Laboratory data

- Fe2Sc (MgNi2 type, P63/mmc, Z = 8, high-temperature phase): volume of the unit cell (measured) 349 Å³, or 14.54 Å³ per atom
- Rb3Cu2Cl7 (Ccce, Z = 4, diffraction): volume of the unit cell (measured) 1294 Å³, or 26.95 Å³ per atom
- C10H8CdI2N2 (Cmmm, Z = 2, 120 K, diffraction): volume of the unit cell (measured) 640.6 Å³, or 13.93 Å³ per atom
- CeC2 (I4/mmm, Z = 2): volume of the unit cell (measured) 97.57 Å³, or 16.26 Å³ per atom
- CsTmS2 (R-3m, hexagonal axes, 12 atoms per cell): volume of the unit cell (measured) 335.4 Å³, or 27.95 Å³ per atom
- Pa (body-centred tetragonal, I4/mmm, 2 atoms per cell, 293 K): volume of the unit cell (measured) 50.03 Å³, or 25.02 Å³ per atom
- HfRuP (ordered Fe2P type, P-62m, 9 atoms per cell): volume of the unit cell (measured) 133.7 Å³, or 14.86 Å³ per atom
- MnGe (B20 cubic, P213, Z = 4, 10 K, neutron powder diffraction): volume of the unit cell (measured) 108.5 Å³, or 13.56 Å³ per atom
- Cr2GaC (P63/mmc, 8 atoms per cell, powder XRD): volume of the unit cell (measured) 90.8 Å³, or 11.35 Å³ per atom
- LaCuSi (P63/mmc, Z = 2, diffraction): volume of the unit cell (measured) 128.5 Å³, or 21.41 Å³ per atom
- Sr2Cr3(AsO)2 (I4/mmm, 18 atoms per cell, 300 K, neutron powder diffraction): volume of the unit cell (measured) 302.3 Å³, or 16.79 Å³ per atom
- MoSi2 (tetragonal CaC2 type, I4/mmm, 6 atoms per cell): volume of the unit cell (measured) 80.5 Å³, or 13.42 Å³ per atom